Within r2SCAN meta-GGA, Cs3GeF7 (P4/mbm) is found to have an isochoric heat capacity C_V at T = 50 K of 103 J/(mol K), an isochoric heat capacity C_V at T = 100 K of 156 J/(mol K), an isochoric heat capacity C_V at T = 200 K of 213 J/(mol K), an isochoric heat capacity C_V at T = 298 K of 239 J/(mol K), an isochoric heat capacity C_V at T = 600 K of 264 J/(mol K) and an isochoric heat capacity C_V at T = 1000 K of 271 J/(mol K).
Within r2SCAN+D4, harmonic, at constant volume, Nb2S (P4/nmm) is found to have a harmonic heat capacity C_V at 298 K (r2SCAN) of 68.1 J/(mol K).
LaAlGe (I41md) was studied in r2SCAN meta-GGA, where its energy above hull (E_hull) equals 0.0 meV atom⁻¹, its E_coh equals 4.60 eV atom⁻¹, its DOS at the Fermi level equals 0.12 per eV per atom, its γ_bare equals 0.84 mJ/(mol K²) and its ρ equals 5.60 g/cc. As measured, it has a Sommerfeld coefficient of 0.93 mJ/(mol K²) (below 10 K, from the heat capacity, on a single crystal).
Within PBEsol+DMFT, LaNiCuSi2 (I-4m2) is found to have an electronic specific heat coefficient C_el/T of 5.200 mJ/(mol K²).
La2MgZn4In3 (P-4m2) was studied in r2SCAN meta-GGA, where its energy above hull (E_hull) equals 22 meV atom⁻¹, its E_coh equals 2.72 eV atom⁻¹, its DOS at the Fermi level equals 0.35 per eV per atom, its γ_bare equals 8.2 mJ/(mol K²) and its ρ equals 6.61 g/cc.
Within DFT (PBEsol), NiAs-type IrSn (P63/mmc) is found to have a lowest optical-branch frequency at the BZ center (negative for an imaginary mode) of 105.1 cm-1, an average linear thermal expansion coefficient at 300 K of 7.195 ppm/°C, a linear thermal expansion coefficient perpendicular to the c axis at 300 K of 7.119 ppm/°C, a linear thermal expansion coefficient parallel to the c axis at 300 K of 7.348 ppm/°C, a mean Gruneisen parameter ⟨γ⟩ (300 K) of 1.766 and a constant-pressure heat capacity (Cp) at 300 K of 49.24 J/(mol K).
LiMn(CO3)2 (P-1) was studied in r2SCAN+U, where its vibrational entropy S_vib at T = 50 K equals 5 J/(mol K), its vibrational entropy S_vib at T = 100 K equals 28 J/(mol K), its vibrational entropy S_vib at T = 200 K equals 88 J/(mol K), its vibrational entropy S_vib at T = 298 K equals 142 J/(mol K), its vibrational entropy S_vib at T = 600 K equals 268 J/(mol K) and its vibrational entropy S_vib at T = 1000 K equals 380 J/(mol K).
BaNiGa (C2/m) was studied in r2SCAN+rVV10, where its energy above hull (E_hull) equals 28 meV atom⁻¹, its E_coh equals 3.73 eV atom⁻¹, its DOS at the Fermi level equals 0.45 per eV per atom, its γ_bare equals 3.21 mJ/(mol K²) and its ρ equals 5.55 g/cc.